DFT results

According to PET-MAD-S 1.6 (machine-learned potential), orthorhombic Hg2Pt2Ga (space group Immm) (remark: without LO-TO splitting) has a highest phonon wavenumber at q = 0 (without LO–TO splitting) of 271 cm⁻¹.
At the DFT-PBEsol level, rhombohedral AuCNS (space group R3m) (remark: without LO-TO splitting) shows a highest phonon wavenumber at q = 0 (without LO–TO splitting) of 2179 cm⁻¹.
At the DFT (r2SCAN) level, triclinic Zn4SeS3F4 (space group P1) (remark: without LO-TO splitting) shows a highest phonon wavenumber at q = 0 (without LO–TO splitting) of 521 cm⁻¹.
According to GFN1-xTB (tight binding), rhombohedral InGa3P2As2 (space group R3m) (+1.12% [0001]/[1-100] shear strain) (remark: without LO-TO splitting) has a highest phonon wavenumber at q = 0 (without LO–TO splitting) of 342 cm⁻¹.
According to MACE-MPA-0 (machine-learned potential), Ta2W7 (space group P-3m1) (remark: without LO-TO splitting) has a highest phonon wavenumber at q = 0 (without LO–TO splitting) of 194 cm⁻¹.
At the hybrid DFT (HSE06) level, trigonal KNaHfF6 (space group P312) (remark: without LO-TO splitting) shows a highest phonon wavenumber at q = 0 (without LO–TO splitting) of 582 cm⁻¹.
At the DFT-PBEsol level, monoclinic GeCu2O4 (space group C2/c) (+2.4% [100] uniaxial strain, lateral dimensions fixed) (remark: without LO-TO splitting) shows a highest phonon wavenumber at q = 0 (without LO–TO splitting) of 704 cm⁻¹.
At the DFT-PBEsol level, AlBAs2 (space group P-4m2) (-3% biaxial strain in the (100) plane) (remark: without LO-TO splitting) shows a highest phonon wavenumber at q = 0 (without LO–TO splitting) of 636 cm⁻¹.
According to r2SCAN+rVV10, orthorhombic ZnSnSbAs (space group I2_12_12_1) (remark: without LO-TO splitting) has a highest phonon wavenumber at q = 0 (without LO–TO splitting) of 222 cm⁻¹.
According to DFT (r2SCAN), trigonal Sn6S5Se (space group P-3m1) (constrained to the Pb6S5Se lattice) (remark: without LO-TO splitting) has a highest phonon wavenumber at q = 0 (without LO–TO splitting) of 206 cm⁻¹.
Experimentally, unstrained SiC (3C (zinc blende), F-43m) has a highest zone-centre phonon of 797.5 cm⁻¹ (292 K, FTIR reflectance). According to PET-OMAD-S (machine-learned potential), trigonal silicon carbide (space group P3m1) ([11-20] axis strained uniaxially by -1.5%) (remark: without LO-TO splitting) has a highest phonon wavenumber at q = 0 (without LO–TO splitting) of 916 cm⁻¹.
At the DFT (r2SCAN) level, tetragonal Cu7Ag (space group P4/mmm) (remark: without LO-TO splitting) shows a highest phonon wavenumber at q = 0 (without LO–TO splitting) of 249 cm⁻¹.
According to rVV10+SOC, trigonal MgTlBiCl6 (space group P312) (remark: doubtful: it relaxed to a cell whose proportions differ from the given one's by over 8%; without LO-TO splitting) has a highest phonon wavenumber at q = 0 (without LO–TO splitting) of 258 cm⁻¹.
According to MACE-MPA-0 (machine-learned potential), tetragonal Ta3TiV2Pt2 (space group I4mm) (remark: without LO-TO splitting) has a highest phonon wavenumber at q = 0 (without LO–TO splitting) of 221 cm⁻¹.
At the HSE06+D3 level, cubic cesium tin(IV) iodide (space group Fm-3m) (remark: without LO-TO splitting) shows a highest phonon wavenumber at q = 0 (without LO–TO splitting) of 171 cm⁻¹.
According to DFT (r2SCAN), tetragonal Ba2MnZn2P2O2 (space group I4/mmm) (remark: without LO-TO splitting) has a highest phonon wavenumber at q = 0 (without LO–TO splitting) of 422 cm⁻¹.